Ir1 Mn4 Ta5 in P4/mmm, #123 (+2.4% uniaxial deformation along [110], cell otherwise fixed) was studied in DFT-r2SCAN, where its calculated band gap equals 0.0 eV. Within DFT-r2SCAN, Ag2 Au9 Pd1 in C2/m, #12 is found to have a calculated band gap of 0.0 eV. Within DFT-r2SCAN, Ni1 P4 Si3 in I-42m, #121 is found to have a calculated band gap of 0.4 eV. Within DFT-HSE06, a chemically disordered alloy of Zr0.75V0.25O2 in P2_1/c, #14 is found to have a calculated band gap of 2.8 eV. Cs3 F8 Sb1 in P6_3mc, #186 was studied in DFT-HSE06, where its calculated band gap equals 5.1 eV. Within DFT-HSE06, NaMgRhF6 in P-31c is found to have a calculated band gap of 4.7 eV. Within DFT-HSE06, F1 Na3 O4 W1 in Pnma, #62 is found to have a calculated band gap of 6.4 eV. Within DFT-HSE06, Zr2Fe2GeSb in I-42d is found to have a calculated band gap of 0.0 eV. Within DFT-HSE06, F6 Fr2 In1 K1 in Fm-3m, #225 is found to have a calculated band gap of 7.5 eV. ordered AgBTe0.5SSe0.5 in C2, #5 ((001) plane strained biaxially by +3.6%, remaining dimensions unchanged) was studied in DFT-HSE06, where its calculated band gap equals 2.1 eV. F8 Na2 Np1 Sr1 in I-4m2, #119 was studied in DFT-HSE06, where its calculated band gap equals 4.1 eV. Within DFT-HSE06, O10 U1 V3 in P-1, #2 is found to have a calculated band gap of 2.3 eV. Within DFT-HSE06, AgRhNpO6 in P-31c is found to have a calculated band gap of 0.1 eV. Eu1 O4 Pr1 Ti1 in P2_1/c, #14 was studied in r2SCAN+U (remark: 4f levels left out), where its calculated band gap equals 0.0 eV. Within DFT-HSE06, Ge1 Rb1 Te3 Tm1 in P2_1/m, #11 (remark: 4f levels left out) is found to have a calculated band gap of 1.2 eV. Within DFT-r2SCAN, B4 Eu1 O7 in Pmn2_1, #31 is found to have a calculated band gap of 2.4 eV. I3 K1 Li2 in P-4m2, #115 was studied in DFT-HSE06, where its calculated band gap equals 4.9 eV. Within DFT-HSE06, ordered In0.6Ga0.4P0.6As0.4 in Imm2, #44 (ε_biax = +1% in the (001) plane) is found to have a calculated band gap of 1.1 eV. Within DFT-HSE06, S1 Se1 Ta1 in R3m, #160 is found to have a calculated band gap of 0.0 eV. In experiments on S1 Se1 Ta1 (phase not stated), the band gap is 0 eV (a metal, no gap). The (100) surface of ZrIrSi in Pnma (9.8 Å film) was studied in DFT-HSE06, where its calculated band gap equals 0.0 eV. Experiment gives bulk ZrIrSi (Pnma) a band gap of 0 eV (a metal, no gap). Ba4 Na1 O12 Re3 in Im-3m, #229 was studied in DFT-HSE06, where its calculated band gap equals 1.6 eV. Within DFT-HSE06, In4 Te3 in Pnnm, #58 (based on the r²SCAN-rVV10 crystal structure) is found to have a calculated band gap of 0.5 eV. In experiments on it, the band gap is 0.48 eV (In4Se3 type, orthorhombic, direct). Ca1 O14 P4 V3 in P2_1/c, #14 was studied in DFT-HSE06, where its calculated band gap equals 4.0 eV. Bi2 O5 Sr2 in Pnma, #62 was studied in revPBE, where its calculated band gap equals 2.4 eV. Within DFT-HSE06, Cl1 F3 Pd1 Rb2 in Amm2, #38 (applied [001]–[010] shear of +4.5%) is found to have a calculated band gap of 3.7 eV. Au2 Si5 Sr2 Zn1 in Amm2, #38 was studied in vdW-DF, where its calculated band gap equals 0.0 eV. Within PBEsol+D3, P1 S2 in C2/m, #12 is found to have a calculated band gap of 0.7 eV. Within DFT-HSE06, Li6 O7 Ti2 in P-1, #2 is found to have a calculated band gap of 4.9 eV. Within DFT-HSE06, Cs2 K1 Np1 O4 in P2/m, #10 is found to have a calculated band gap of 2.9 eV. Li3 N1 in P6/mmm, #191 was studied in DFT-r2SCAN, where its calculated band gap equals 1.5 eV. Measurements on it find a band gap of 2.2 eV (300 K). Within DFT-HSE06, Be3 Hg2 Te6 Zn1 in P3m1, #156 is found to have a calculated band gap of 1.1 eV. GaB3N3P in R3m was studied in HSE12s, where its calculated band gap equals 0.7 eV.